formula, source, unit-cell volume [Å³]
"HoMnGa (P-62m, Z = 3, diffraction)", experimental, 183.1
"TmVO4 (I41/amd, 24 atoms per cell)", experimental, 313
"KOsO3 (Pm-3m, Z = 1, 300 K, synchrotron single-crystal X-ray diffraction)", experimental, 59.15
"Be17Zr2 (Nb2Be17 type, R-3m, hexagonal axes, 57 atoms per cell)", experimental, 542
"ErSi2 (AlB2 type, P6/mmm, 3 atoms per cell)", experimental, 51.11
"VO2 (rutile, P42/mnm, Z = 2, 360 K)", experimental, 59.11
"Er(OH)3 (P63/m, 14 atoms per cell, single crystal, X-ray diffraction)", experimental, 117.6
"K2Pd3Se4 (Fddd, 72 atoms per cell, powder X-ray diffraction)", experimental, 1813
"HfRuP (P-62m, Z = 3, powder X-ray diffraction)", experimental, 133.7
"HoPt2 (Fd-3m, Z = 8, diffraction)", experimental, 437.4
"CsNdP4O12 (P21/c, 72 atoms per cell, diffraction)", experimental, 1018
"Bi2Te3 (tellurobismuthite, R-3m, hexagonal axes, 15 atoms per cell)", experimental, 507.7
"KGe (P-43n, 64 atoms per cell)", experimental, 2097
"NpIO (P4/nmm, 6 atoms per cell, diffraction)", experimental, 150.9
"TbNiIn (P-62m, 9 atoms per cell, 300 K, powder XRD)", experimental, 178.3
"GdNi2 (MgCu2 type, Fd-3m, Z = 8, X-ray diffraction)", experimental, 374.1
"Na3InP2O8 (P21/c, 56 atoms per cell, 293 K, diffraction)", experimental, 667
"TlH3C6Cl2O (I41/a, Z = 16, 273 K, diffraction)", experimental, 3111
"RbHoO2 (R-3m, hexagonal axes, Z = 3, diffraction)", experimental, 201.1
"Na (bcc, Im-3m, 2 atoms per cell)", experimental, 75.15
"LiBO2 (γ, I-42d, 16 atoms per cell, X-ray diffraction)", experimental, 114.6
"V2WO6 (P42/mnm, Z = 2, diffraction)", experimental, 190
"AsF5 (P63/mmc, 12 atoms per cell)", experimental, 185
"LiB(CN)4 (P-43m, 10 atoms per cell, X-ray diffraction)", experimental, 164.7